We ran r2SCAN+U on CsLiMnO3 (Cmcm) and found that its density is 4.75 g/cm³. When rock-salt ScN (+1% uniaxial strain parallel to [001]) is calculated with PBEsol, the density of states within about 0.2 eV of the Fermi level is 0.029 states/eV per atom, the energy relative to the unstrained cell is 1.291 meV/atom and the uniaxial stress, positive in tension is 3.613 GPa. When Gd2PtSb2 (P6_3mc) is calculated with r2SCAN, the largest atomic moment is 7.09 μB, the magnetisation is 0.00 T, the size of the spin polarisation at Fermi level is 19 % and the lead of parallel spins over the best other order is -8 meV per magnetic atom. Measurements on SbF3 (orthorhombic, Ama2) find a density of 4.379 g/cm³ (294 K). When SbF3 (R3m) is calculated with r2SCAN+D3, the density is 4.56 g/cm³ and the energy above competing phases is 7 meV/atom. We ran PBE on CdHg3S4 (P-43m) and found that its formation energy is -0.29 eV per atom. We ran r2SCAN+rVV10 on TiP2O6 (P-31c) and found that its volume is 12.7 Å³ per atom. We ran r2SCAN on CaO6 (C2/m) and found that its volume is 13.3 Å³ per atom. When AlH3 (Pnnm) is measured, the volume is 9.52 Å³/atom (293 K, diffraction). We ran HSE06+D3 on AlH3 (P6_3/mmc) and found that its volume is 9.5 Å³ per atom. When SrPd2Zn3 (P6/mmm) is calculated with r2SCAN, the density is 7.51 g/cm³, the cohesive energy is 2.96 eV/atom and the states at Fermi level is 0.42 per eV per atom. When Na2NiC2 (P-3m1) is calculated with r2SCAN, the formation energy is 0.07 eV per atom. We ran GW (G0W0@PBE) on BeZnS2 (P3m1) (+2% uniaxial strain parallel to [0001]) and found that its computed band gap is 4.27 eV. When TlMn2F5 (Imm2) is calculated with r2SCAN+U, the largest atomic moment is 4.14 μB, the magnetisation is 0.00 T and the lead of parallel spins over the best other order is -20 meV per magnetic atom. We ran VASP (PBEsol with hybrid band edges) on Si–20% Ge alloy with boron doping of 10^18.8 cm⁻³, grown at 720 °C and a hydrogen partial pressure of 10^0 bar and found that its log10 of the holes per cm³ is 18.80, its log10 of the compensating charge per cm³ is 13.1, its log10 of the solubility per cm³ is 18.83 and its supersaturation is -0.0106 eV. We ran PBEsol on ordered Cs0.5K0.5Cl (P4/mmm) and found that its transverse speed of sound in a polycrystal is 1.669 km/s and its elastic Debye temperature is 166.9 K. We ran HSE06 on PbBiTe2Br (R-3m) and found that its computed band gap is 1.44 eV. We ran PBEsol+D3(BJ) on ordered Sn0.5Ge0.5O2 (I4_1md) and found that its energy of mixing from SnO2 and GeO2 in the P42/mnm structure is 44.36 meV/atom. We ran r2SCAN on Sr4FeSe5 (C2/m) and found that its largest atomic moment is 3.18 μB and its magnetisation is 0.00 T. When bulk RuS2 (Pa-3) is measured, the band gap is 1.4 eV. We ran r2SCAN on the (001) surface of laurite (RuS2) (11.2-Å-thick slab) and found that its computed band gap is 1.11 eV. Experimentally, ZnGa2Te4 (I-4) has a density of 5.67 g/cm³ (defect chalcopyrite, structure assignment uncertain). We ran r2SCAN on defect chalcopyrite ZnGa2Te4 and found that its density is 5.52 g/cm³ and its cohesive energy is 2.79 eV/atom. We ran optB88-vdW on ZrWC2 (P-6m2) (remark: doubtful: it includes the strain energy of another functional's geometry) and found that its formation energy is -0.52 eV per atom. We ran HSE06 on AcAuTe (Pnma) and found that its computed least direct gap is 0.65 eV. When Sc2W3Si4 (P2_1/c) is calculated with a learned potential, quasi-harmonic to first order, on a structure that the potential relaxed and DFT didn't, the mean linear thermal expansion at 300 K by a learned potential is 6.4 10⁻⁶/K, the mean linear thermal expansion from 300 to 1000 K by a learned potential is 7.1 10⁻⁶/K, the mean Grüneisen parameter at 300 K by a learned potential is 1.57 and the thermal pressure coefficient at 300 K by a learned potential is 3.64 MPa/K. We ran r2SCAN+rVV10 on Y4N2S3 (P-3m1) and found that its hole mass in the heaviest direction is 1.46 mₑ, its holes' distance to the next band at their edge is 0.19 eV, its electrons' least distance to the next band, among the states near their edge is 0.53 eV, its holes' least distance to the next band, among the states near their edge is 0.01 eV and its limited density-of-states mass of the electrons is 1.60 mₑ. We ran HSE06 on antiperovskite Ca3NSb (+0.8% uniaxial strain parallel to [001]) and found that its computed smallest direct gap is 1.088 eV. We ran r2SCAN on BaAg2S2 (I4_1/amd) and found that its density-of-states mass of the electrons is 0.97 mₑ, its electron mass in the lightest direction is 0.35 mₑ, its electron mass in the heaviest direction is 0.77 mₑ, its electrons' distance to the next band at their edge is 0.00 eV, its density-of-states mass of the holes is 1.65 mₑ and its hole mass in the lightest direction is 0.59 mₑ. We ran r2SCAN on antiperovskite Ti3InC (Pm-3m) and found that its lowest optical phonon at the zone centre (negative if imaginary) is 171.3 cm⁻¹, its electron-phonon coupling constant λ is 0.290 and its electrons' mean free path at 300 K is 3.901 nm. When Os4B5 (P6_3/mmc) is calculated with r2SCAN, the formation energy is -0.27 eV per atom. We ran LDA on GaAl2P3 (I-4m2) (+1.6% uniaxial strain along [001]) and found that its electron effective mass is 0.33 electron masses. We ran r2SCAN on CsSH (P4mm) and found that its magnetic moment is 0.00 μB per atom. When Sr6Si2NH (C2/m) is calculated with r2SCAN, the density-of-states mass of the electrons is 0.37 mₑ, the electron mass in the lightest direction is 0.24 mₑ, the electron mass in the heaviest direction is 0.45 mₑ, the electrons' distance to the next band at their edge is 0.05 eV, the density-of-states mass of the holes is 0.43 mₑ and the hole mass in the lightest direction is 0.27 mₑ. When NiPd2Cu (P4/nmm) (double counting: fixed, kelvin: 600) is calculated with PBEsol+DMFT at 600 K with a fixed double counting, paramagnetic, the paramagnet's gap by DMFT is 0.0 eV, the mass enhancement by DMFT is 2.2, the electronic heat capacity coefficient γ by DMFT, per formula unit is 38.9 mJ/(mol K²), the paramagnet's largest lasting local moment along one axis by DMFT is 0.7 μB and the largest instantaneous local moment along one axis by DMFT is 1.05 μB. We ran r2SCAN+rVV10 on Pb2SBr2 (R-3m) and found that its density is 6.44 g/cm³, its energy above competing phases is 37 meV/atom and its cohesive energy is 3.32 eV/atom.